DFT results

When a film of fcc Pd (111) on orthorhombic AlInN2 (010) [wurtzite (10-10)], fit 2 is calculated with r2SCAN+rVV10 with HSE06 band edges (remark: this method failed a lab check: a barrier's change between two metals on one substrate), the Φ_Bn is 1.16 eV and the Φ_Bp is 1.35 eV.

We ran r2SCAN+rVV10 on C2H8CdCl2N4S2 [Pmn21, orthorhombic] and found that its atomic volume is 12.4 Å³ per atom. When it is measured, the volume is 13.00 Å³/atom (293 K, diffraction).

We ran r2SCAN+rVV10 with HSE06 band edges on a film of orthorhombic SrBi2Ta2O9 (100) on orthorhombic BaI2 (100) and found that its valence band lineup (SrBi2Ta2O9 measured from BaI2) is -1.84 eV and its conduction band lineup (SrBi2Ta2O9 measured from BaI2) is -2.00 eV.

When Zn3Li [R32, rhombohedral] is calculated with DFT (r2SCAN), the ΔE vs. competing phases is -7 meV/atom and the density of states at the Fermi energy is 0.20 per eV per atom.

When orthorhombic ScSi (010) on an orthorhombic InSbS3 (001) substrate is calculated with r2SCAN+rVV10, the smallest cross-interface atomic separation is 2.47 Å and the interface dipole is -1.71 eV.

When La on Hf's site next to interstitial Cu in monoclinic HfO2 [P21/c] is calculated with hybrid DFT (HSE06), the binding energy (energy cost of separating the pair) for E_F at midgap is 0.42 eV, the binding energy (energy cost of separating the pair) for E_F at the CBM is 0.12 eV and the binding energy (energy cost of separating the pair) for neutral pair from neutral constituents is 4.67 eV.

When BiAgTeO6 [P-31c, trigonal] is calculated with DFT (r2SCAN), the Pugh's ductility index (B/G) is 4.06, the v_l is 3.87 km s⁻¹, the v_t is 1.67 km s⁻¹, the average sound velocity is 1.88 km s⁻¹, the Debye temperature θ_D is 231 K and the minimum lattice thermal conductivity is 0.68 W/m-K.

When Ta3Se2 [I4/mmm, tetragonal] is calculated with vdW-DF-cx, the atomic volume is 19.0 Å³ per atom.

We ran N12-SX on Ag2GaBO4 [I-4] and found that its calculated lowest direct band-gap energy E_dir is 2.349 eV.

We ran DFT (r2SCAN) on RhZnY2O6 [P21/c, monoclinic] (remark: without LO-TO splitting) and found that its highest phonon wavenumber at q = 0 (without LO–TO splitting) is 638 cm⁻¹.

We ran DFT (r2SCAN) on Al2PtLaGe [I4mm, tetragonal] and found that its minimum Pt–Al interatomic distance is 2.45 Å, its minimum Pt–Ge interatomic distance is 2.50 Å and its minimum La–Ge interatomic distance is 3.16 Å.

We ran HSE06 + spin-orbit coupling on valence-band holes in tetragonal AgCsCl2 and found that its thermoelectric power (TEP) at 300 K with doping of 1e+18 per cubic centimetre is 671 μV K⁻¹, its thermoelectric power (TEP) at 300 K with doping of 1e+19 per cubic centimetre is 472 μV K⁻¹, its thermoelectric power (TEP) at 300 K with doping of 1e+20 per cubic centimetre is 274 μV K⁻¹ and its thermoelectric power (TEP) at 300 K with doping of 1e+21 per cubic centimetre is 85 μV K⁻¹.

When GeNb2Te4 [P21/c, monoclinic] is calculated with r2SCAN+rVV10, the Pugh's ductility index (B/G) is 1.49, the v_l is 3.27 km s⁻¹, the v_t is 1.95 km s⁻¹, the average sound velocity is 2.15 km s⁻¹, the Debye temperature θ_D is 215 K and the minimum lattice thermal conductivity is 0.45 W/m-K.

When PtCa6O8 [Fm-3m, cubic] is calculated with DFT (r2SCAN), the static dielectric constant κ is 11.0.

We ran DFT (r2SCAN) on FeNiGa [P3m1] and found that its G is 72.6 GPa, its Young modulus is 191 GPa, its Poisson's ratio is 0.31, its density is 8.58 g/cm^3, its bulk modulus −V(∂P/∂V) is 170 GPa and its universal anisotropy is 2.1.

When t-FeLiO2 [Pna21, orthorhombic] is calculated with r2SCAN+U, the principal EFG component V_zz at the Li site is -0.032 ×10²¹ V/m², the Li-site field-gradient asymmetry parameter is 0.31, the abs(C_Q) for Li is 0.031 MHz, the highest nuclear quadrupole resonance frequency of lithium is 0.016 MHz, the principal EFG component V_zz at the Fe site is -1.35 ×10²¹ V/m² and the Fe-site field-gradient asymmetry parameter is 0.29.